Computed values

## Sc2Ti2O7 [Fd-3m]
DFT (r2SCAN) results
density: 4.20 g/cm³
cohesive energy: 6.88 eV/atom

## Zn3YN3 [P63/mmc], Zr incorporated on the Y sublattice (Zr_Y), host decomposition products as atomic reservoirs
r²SCAN with HSE06 band edges results
formation energy with Fermi level at valence band top (charge +1): -0.59 eV
formation energy with Fermi level at valence band top (charge 0): 1.25 eV

## ordered GeS0.5Se1.5 [Cm], (001) biaxial strain, ε = -3.6%
r²SCANh results
computed smallest direct gap: 1.935 eV

## CeCr4Se8 [R-3m]
hybrid DFT (HSE06) results
computed band gap: 0.00 eV

## CuYSeS [P3m1]
DFT (r2SCAN) results
density: 5.10 g/cm³
energy above competing phases: 33 meV/atom
cohesive energy: 4.86 eV/atom

## AuPtPdLa2 [P21/m]
DFT (r2SCAN) results
computed band gap: 0.00 eV

## TaYMgCaO6 [F-43m]
DFT (r2SCAN) results
energy of formation: -3.22 eV per atom

## VMnNaCl6 [P-31c]
r²SCAN+U results
energy above hull: 0.0 meV/atom
density: 2.66 g/cm³

## Au2CoFe [P4mm]
DFT (r2SCAN) results
density: 14.58 g/cm³
energy above competing phases: 15 meV/atom
cohesive energy: 4.15 eV/atom
states at Fermi level: 0.30 per eV per atom

## RbYTe2O6 [Pnma]
DFT (r2SCAN) results
electrons per atom (filled shells, Te 5p): 2.0
band centre from the valence band top (filled shells, Te 5p): -4.03 eV
electrons per atom (filled shells, O 2p): 5.0
band centre from the valence band top (filled shells, O 2p): -2.26 eV

## Pt2Mo [Immm], (100) biaxial strain, ε = +1.6%
DFT (r2SCAN) results
volume: 15.4 Å³ per atom
measured: unstrained Pt2Mo (Immm): volume 14.77 Å³/atom (diffraction)

## Ta4FeSi3 [I4/mcm]
DFT (r2SCAN) results
magnetisation: 0.24 T
spin polarisation at Fermi level: -24 %

## Zn6CuPd [R-3m]
DFT (r2SCAN) results
nearest neighbours (Cu–Zn): 2.55 Å
nearest neighbours (Zn–Zn): 2.57 Å
nearest neighbours (Pd–Zn): 2.62 Å

## diamond cubic Si [Fd-3m], C on Si's site next to interstitial Na
DFT (r2SCAN) results
remark: the host may rearrange around C_Si–Na_i(0)
metastable transition level above valence band (+1/0): 0.72 eV

## SnGaBa2P [P21/m], conduction electrons
HSE06+SOC results
Seebeck coefficient at 300 K (doping 1e+18 per cm³): -483 μV/K
Seebeck coefficient at 300 K (doping 1e+19 per cm³): -341 μV/K
Seebeck coefficient at 300 K (doping 1e+20 per cm³): -155 μV/K
Seebeck coefficient at 300 K (doping 1e+21 per cm³): -34 μV/K

## CuPd(110) coating on Ta2O5(100)
r²SCAN+rVV10 results
remark: this method failed a lab check: a work of adhesion's change between two substrates
work of separation: 1.07 J/m²
work of adhesion (at most twice the metal's surface energy): 1.07 J/m²
contact angle: 117 degrees

## Han purple (BaCuSi2O6) [I4/mmm]
hybrid DFT (HSE06) results
computed band gap: 4.30 eV

## NaCrGeS3 [P21/m]
r²SCAN+rVV10 results
volume: 19.8 Å³ per atom

## Zr2GaSn [P21/m]
DFT (r2SCAN) results
nearest neighbours (Ga–Sn): 2.74 Å
nearest neighbours (Zr–Ga): 2.77 Å

## Zn6AgPtSr2 [C2/m]
DFT (r2SCAN) results
electrons per atom (filled shells, Pt 5d): 9.4
band centre from the Fermi level (filled shells, Pt 5d): -3.16 eV
electrons per atom (filled shells, Ag 4d): 9.9
band centre from the Fermi level (filled shells, Ag 4d): -5.18 eV
electrons per atom (filled shells, Zn 3d): 10
band centre from the Fermi level (filled shells, Zn 3d): -7.61 eV

## PbCsCl2Br(100) surface [P4/mbm], 7.7 Å thick film
DFT (r2SCAN) results
surface electron affinity: 2.97 eV

## Cr2LaSi2C [P4/mmm]
DFT (r2SCAN) results
mean Bader charge (La): 1.48 e
mean Bader charge (Cr): 0.80 e
mean Bader charge (Si): -0.82 e
mean Bader charge (C): -1.45 e

## Ti3O5(OH)2 (hydrogen trititanate) [C2/m], conduction electrons
HSE06+SOC results
Seebeck coefficient at 300 K (doping 1e+18 per cm³): -684 μV/K
Seebeck coefficient at 300 K (doping 1e+19 per cm³): -485 μV/K
Seebeck coefficient at 300 K (doping 1e+20 per cm³): -285 μV/K
Seebeck coefficient at 300 K (doping 1e+21 per cm³): -80 μV/K

## CdTa2C [P63/mmc]
rSCAN results
volume: 15.5 Å³ per atom